Calculated properties

Calculations on cubic TaVW2 in No. 216 with DFT (r2SCAN) yield a permittivity at 633 nm (ε1) of 2.9 and a permittivity at 633 nm (ε2) of 21.

Calculations on hexagonal Dy3CuSiS7 in No. 173 with DFT (r2SCAN) (remark: signs depend on the cell's orientation) yield a piezoelectric strain coefficient (d14) of -1.9 pC/N, a piezoelectric strain coefficient (d15) of -7.1 pC/N, a piezoelectric strain coefficient (d31) of -11.6 pC/N and a piezoelectric strain coefficient (d33) of 29.7 pC/N.

With vdW-DF-cx, we obtain for rhombohedral SrIF in No. 166 a barrier to sliding of 0.95 meV/Å² and a barrier to sliding, at the harder gap if there are two of 0.95 meV/Å².

With r²SCAN + spin-orbit coupling, we obtain for tetragonal LaCr4Al8 in No. 139 a magnetic anisotropy constant of -0.33 MJ/m³ and a magnetic anisotropy energy of -0.11 meV per magnetic atom.

With DFT (r2SCAN), we obtain for monoclinic Na2PuHfS4 in No. 10 a largest spin moment within a sphere of 4.89 μB.

Calculations on monoclinic Sc4Ni3Cu2 in No. 12 with DFT (r2SCAN) yield a resistivity times mean free path along worst axis of 17.5 ×10⁻¹⁶ Ω m².

Calculations on cubic Ta4Fe7Si6 in No. 229 with DFT (r2SCAN) yield a theoretical band gap with spin-orbit coupling of 0.00 eV.

Calculations on a Sn-for-Al substitution in wurtzite AlN with PBE0 yield a transition level above valence band (+1/-1) of 4.91 eV.

With DFT (PBEsol), we obtain for a neutral La vacancy defect (site 5 of 5) in tetragonal La14InSn in No. 123 (32-atom simulation cell) a density of states within about 0.4 eV of the Fermi level of 1.333 states/eV per atom.

Calculations on the (100) surface of Cu4Se5S in Pmmn with DFT (r2SCAN) yield a work function of 5.4 eV.

In the lab, AgIn5Se8 (P-42m) shows a band gap of 1.1 eV (polycrystal, UV-vis absorption edge). Calculations on AgIn5Se8 in F-43m with hybrid DFT (HSE06) yield a theoretical band gap of 0.2 eV.

With optB86b-vdW, we obtain for orthorhombic Zr3SiP in No. 63 a density of states within about 0.2 eV of the Fermi level of 0.680 states/eV per atom.